Simulation summary

InFe2Ta (Fm-3m) / HSE06 / calculated E_g (direct) 1.547 eV / Voigt–Reuss–Hill shear modulus 147.6 GPa / modulus of elasticity (Hill average) 362.6 GPa / c11 399.4 GPa / c12 134.3 GPa / c44 158.5 GPa
GeSi3 (R-3), +1% [0001] uniaxial strain, lateral dimensions fixed / HSE06 (remark: doubtful) / calculated E_g (direct) 0.242 eV
KCsGe2As2 (P3m1) / rSCAN / calculated E_g (direct) 0.531 eV
In6S4Se2Te3 (Cm) / r2SCAN+D3(BJ) (remark: doubtful: the gap is so narrow that the bands may be crossed or inverted) / calculated E_g (direct) 0.193 eV
ZrSn2SiO8 (Cmm2) / DD-PBE0 / calculated E_g (direct) 4.265 eV
CN (Pnnm), +1.6% biaxial strain in the (010) plane / HSE06 / calculated E_g (direct) 5.637 eV
CuIn4AlS8 (P-42m), on the lattice of CuIn4AlSe8 / HISS+SOC / calculated E_g (direct) 2.064 eV
Ga3AlPAs3 (Pmm2), -3% uniaxial strain along [100] / MGGAC / calculated E_g (direct) 1.854 eV
C7H5NO5 (P-1) / N12 / calculated E_g (direct) 2.540 eV
Pb7S2SeTe4 (R3m) / r2SCANh / calculated E_g (direct) 1.125 eV
Zr3HfS8 (P2/m) / PBEsol / calculated E_g (direct) 0.950 eV
PbO (Imm2) / HSE06 / calculated E_g (direct) 2.458 eV; vs experiment: PbO (P4/nmm): smallest direct gap = 2.84 eV (300 K, optical absorption)
TaTiLaO6 (P-31c) / DD-r2SCANH / calculated E_g (direct) 6.090 eV
vacancy-ordered double perovskite PbCs2Cl6 (Fm-3m) / evGW@r2SCAN / calculated E_g (direct) 4.419 eV
AgYOSe (P4/nmm), fixed LaAgOSe cell / HSE06 / calculated E_g (direct) 1.673 eV
IrMgCsCl6 (P312) / LDA / calculated E_g (direct) 2.171 eV
YNaSSe (R3m), strained +4.5% in shear between [0001] and [1-100] / HSE06 / calculated E_g (direct) 3.820 eV / median energy of optical excitations 7.004 eV / strain energy 3.724 meV per atom / σ_shear 1.128 GPa
Na6Si2O7 (P2/c), biaxially strained by +1% in the (001) plane / r2SCAN+D3(BJ) / calculated E_g (direct) 4.079 eV
In2MgSiN4 (I-42m) / HSE06 / calculated E_g (direct) 2.610 eV
NaBO2 (Cmc21), +3% [010] uniaxial strain, lateral dimensions fixed / DD-RSH-CAM / calculated E_g (direct) 9.391 eV
LiRbTeBr4Cl2 (C2) / HSE06 / calculated E_g (direct) 3.452 eV
KAl2F7 (Cmmm) / HSE06 / calculated E_g (direct) 8.843 eV
Si2H7NS (Cc) / r2SCAN+rVV10 / calculated E_g (direct) 3.296 eV
Hf2Sn3S9Se (Cm) / HSE06+D3(BJ) / calculated E_g (direct) 1.961 eV